HSE06 hybrid DFT predicts that KInAs (space group C2/m, #12) has a formation enthalpy of -0.5 eV per atom. HSEsol gives Hf$_{3}$Si$_{2}$ (space group P4/mbm, #127) a formation enthalpy of -0.9 eV per atom. r2SCAN meta-GGA predicts that orthorhombic Ti₄AgN₂ (space group Cmcm, orthorhombic) has a formation enthalpy of -1.1 eV per atom. r2SCAN meta-GGA predicts that LaMgPd$_{2}$Zn (space group I-4m2, #119) has a formation enthalpy of -0.7 eV per atom. r2SCAN meta-GGA gives VCo$_{2}$Pt$_{8}$ (space group C2/m, #12) a formation enthalpy of -0.2 eV per atom. r2SCAN meta-GGA gives Ni$_{4}$AlSi$_{3}$ (space group R3, #146) a formation enthalpy of -0.5 eV per atom. rVV10 gives HgCN$_{2}$ (space group P2$_{1}$/c, #14) a formation enthalpy of 0.4 eV per atom. In experiments on HgCN2 (phase not stated), the formation enthalpy is 276 kJ/mol (298 K). DFT (PBEsol) gives TiHfNbIr (space group F-43m, #216) a formation enthalpy of -0.5 eV per atom. DFT (PBEsol) predicts that CoP$_{2}$ (space group P2$_{1}$/c, #14) has a formation enthalpy of -0.7 eV per atom. HSE06 hybrid DFT gives Pb$_{6}$SeS$_{5}$ (space group P-62m, #189) a formation enthalpy of -0.5 eV per atom. HSE06 hybrid DFT gives AgZn$_{2}$AlTe$_{4}$ (space group I-42m, #121) a formation enthalpy of -0.6 eV per atom. PBE0 predicts that KBO$_{2}$ (space group R-3c, #167) has a formation enthalpy of -2.4 eV per atom. As measured, it has a formation enthalpy of -994.96 kJ/mol (298 K). r2SCAN meta-GGA predicts that YRhPtSi$_{2}$ (space group I-4m2, #119) has a formation enthalpy of -1.2 eV per atom. DFT (PBEsol) predicts that Cu$_{2}$SiSe$_{3}$ (space group Cc, #9) has a formation enthalpy of -0.3 eV per atom. r2SCAN meta-GGA predicts that Ti$_{6}$ZnSb (space group P-6m2, #187) has a formation enthalpy of -0.3 eV per atom. r²SCAN+D3(BJ) predicts that VPtS$_{2}$Se$_{2}$ (space group P3m1, #156) has a formation enthalpy of -0.7 eV per atom. r²SCAN+U gives CuO (space group Pbcm) a formation enthalpy of -0.8 eV per atom. Measurements on CuO (tenorite, C2/c) find a formation enthalpy of -157.3 kJ/mol (298 K). mBEEF gives Sc$_{4}$Sb$_{2}$PSe (space group P4/mmm, #123) a formation enthalpy of -1.3 eV per atom. HSE06 hybrid DFT predicts that CaAuF$_{5}$ (space group P-1, #2) has a formation enthalpy of -2.4 eV per atom. DFT (PBEsol) predicts that LaCo2AsN (space group Cmcm) has a formation enthalpy of -0.8 eV per atom. r²SCAN+rVV10 predicts that Rb$_{2}$NaIrCl$_{6}$ (space group P-3m1, #164) has a formation enthalpy of -1.7 eV per atom. r2SCAN meta-GGA gives Hf$_{2}$TaS$_{5}$Te (space group P3m1, #156) (remark: doubtful: it includes the strain energy of another functional's geometry) a formation enthalpy of -1.4 eV per atom. r²SCAN+U gives KNiP$_{3}$O$_{9}$ (space group R3, #146) a formation enthalpy of -2.4 eV per atom. r2SCAN meta-GGA gives YTa$_{7}$O$_{19}$ (space group P-6c2, #188) a formation enthalpy of -3.2 eV per atom. rev-vdW-DF2 gives Sn3Cd2S5 (space group R3m) a formation enthalpy of -0.6 eV per atom. WC predicts that AlAgZn (space group P-6m2, #187) has a formation enthalpy of 0.1 eV per atom. r2SCAN meta-GGA predicts that TiS (space group P6$_{3}$/mmc, #194) has a formation enthalpy of -1.6 eV per atom. Experimentally, it has a formation enthalpy of -65 kcal/mol (298 K). r²SCAN+rVV10 predicts that LaSbAs$_{2}$ (space group Cm, #8) has a formation enthalpy of -0.9 eV per atom. r²SCAN+D3 predicts that DyFeO3 (space group Pnma) has a formation enthalpy of -2.9 eV per atom. Experimentally, it has a formation enthalpy of -1370 kJ/mol (298.15 K, solid-state electrochemical cells and DSC). PET-MAD-S 1.6 (machine-learned potential) predicts that CsNaCdS$_{2}$ (space group P3m1, #156) has a formation enthalpy of -1.2 eV per atom. r²SCAN+rVV10 gives TbCo3B2 (space group P6/mmm) a formation enthalpy of -0.4 eV per atom. PET-OMAD-S (machine-learned potential) predicts that tetragonal BaPdAlSi₂ (space group I4mm, tetragonal) has a formation enthalpy of -0.5 eV per atom.